r2SCAN+rVV10 predicts that the cesium mercury iodide CsHg₂I₅ (R32, #155) has a magnetic moment of 0.00 μB per atom. r2SCAN, of the electrons alone, at long wavelengths predicts that Cs2ZrSeCl4 (P4/mmm) has a real part of the refractive index of 1.830 and a refractive index anisotropy (Δn) of 0.524. r²SCAN predicts that the gadolinium ruthenium oxide Gd₅Ru₂O₁₂ (C2/m, #12) has a V/N of 13.6 Å³/atom. r²SCAN predicts that SrRh2H7 (I4/mmm) (no spin) has an E_f of -0.19 eV/atom. GGA-PBE gives BN₂Sb (P-4m2, #115) (remark: doubtful: it relaxed to a cell whose proportions differ from the given one's by over 8%) an E_f of 0.43 eV/atom. rigid-ion Morse (force field) gives the barium calcium tin oxide Ba₇CaSn₈O₂₄ (Pm-3m, #221) a lowest q = 0 optical phonon frequency ν_opt (minus sign if imaginary) of 36.12 cm-1. r²SCAN gives PSiTc (Cmc2₁, #36) a magnetic moment of 0.00 μB per atom. r²SCAN gives LiFeTiO4 (Imma) a mass density of 3.95 g/cm³ and a crystal binding energy relative to isolated atoms of 5.68 eV/atom. HSE06 gives the cesium silver titanium sulfide Cs₂Ag₂TiS₄ (P4₂/mcm, #132) a calculated Eg (direct) of 2.88 eV. GGA-PBEsol gives the aluminum indium phosphide AlIn₃P₄ (P-43m, #215) (+1% uniaxial deformation along [110]) a mass density of 4.262 g/cm³, an average nearest-neighbor distance of 2.447 Å, a shortest In–X distance (X in the first shell) of 2.538 Å, a distance from In to its farthest first-shell neighbor of 2.545 Å and an average lateral strain of -0.282 %. r²SCAN gives the magnesium tin nitride MgSnN₂ (R-3m, #166) a mass density of 6.34 g/cm³, an E_compound − E_competing phases of 65 meV per atom and a crystal binding energy relative to isolated atoms of 4.07 eV/atom. r2SCAN+rVV10 gives Na2ReP2 (Ibam) an integrated solar absorptance A_sol of an optically flat surface of 74 %, a negative of the ratio of the real to the imaginary part of the permittivity at 633 nm of 0.00 and a reflectivity R(λ = 633 nm) of 26 %. r2SCAN+rVV10 gives Br₃FK₂Pd (Amm2, #38) a magnetic moment of 0.00 μB per atom. Experimentally, B2Os (orthorhombic, Pmmn) has an electron–phonon coupling constant of 0.41 (ceramic, by McMillan's formula, heat capacity and Tc). linear response in PBEsol predicts that hexagonal B₂Os has a λ of 0.65. r2SCAN+D4 gives ClLaTe (P4/nmm, #129) a calculated EP at the smallest direct gap of 0.00 eV. anisotropic Eliashberg theory in PBEsol gives TiAs (Fm-3m) an anisotropic Eliashberg Tc of 6.7 K.